Compound & Space group & System & Functional & Remark & Formation energy from the elements [eV per atom] & expt. \\
\hline
TlLaSe2 & R-3m & - & r2SCAN+rVV10 & - & -1.65 & - \\
triclinic P$_3$O$_2$Cl$_2$F$_9$ & P1 & - & r2SCAN+D4 & - & -2.42 & - \\
tetragonal ThOS & P4/nmm & - & r2SCAN meta-GGA & - & -3.36 & - \\
monoclinic TiHfO$_4$ & P2/c & - & r2SCAN meta-GGA & - & -3.54 & TiHfO4 (orthorhombic alpha-PbO2 type, disordered, Pbcn): formation enthalpy = -2034 kJ/mol (powder, 298 K, oxide-melt solution calorimetry with tabulated oxide enthalpies) \\
moissanite-6H (SiC) & - & P63mc starting geometry (form 2) & r2SCAN meta-GGA & doubtful: it includes the strain energy of another functional's geometry & -0.36 & formation enthalpy = -65.2 kJ/mol (6H, 298 K) \\
tetragonal In$_3$MgSr & I$\bar{4}$m2 & - & r2SCAN meta-GGA & - & -0.44 & - \\
orthorhombic HgIBr & P2$_1$2$_1$2$_1$ & - & r2SCAN+rVV10 & - & -0.43 & - \\
monoclinic Bi$_6$NiI & C2/m & - & r2SCAN+rVV10 & - & -0.03 & - \\
cubic Be$_2$RuNi & Fm$\bar{3}$m & - & r2SCAN meta-GGA & - & -0.34 & - \\
CaMg2F6 & P-31m & - & HSE06 hybrid DFT & - & -3.81 & - \\
tetragonal HfRb$_2$Br$_6$ & I4/m & - & r2SCAN+rVV10 & - & -1.86 & - \\
tetragonal LaSbTe & I4/mmm & - & DFT (PBE) & - & -1.26 & - \\
monoclinic Bi$_2$Y$_6$Se$_5$S$_7$ & Pm & - & r2SCAN+D4 & - & -1.83 & - \\
orthorhombic CrCdO$_4$ & Cmcm & - & r2SCAN meta-GGA & - & -1.71 & - \\
hexagonal NiCo$_3$ & P6$_3$/mmc & - & r2SCAN meta-GGA & - & -0.01 & - \\
cubic Zn$_3$Ni$_4$Ge$_5$ & P$\bar{4}$3m & - & DFT (PBEsol) & - & -0.22 & - \\